First-principles data

MgSiO3 in C2/m, no. 12 | optB88-vdW | volume 10 Å³/atom; vs experimental value: MgSiO3 (Pbca): volume 10.42 Å³/atom (diffraction)
Zn2Cu2Ni in Cmmm, no. 65 | r2SCAN | volume 12 Å³/atom
Zn2Ni2O5 in P6_3/mmc, no. 194 | r²SCAN+U | volume 10 Å³/atom
CoFeSi in Pnma, no. 62 | r2SCAN | volume 11 Å³/atom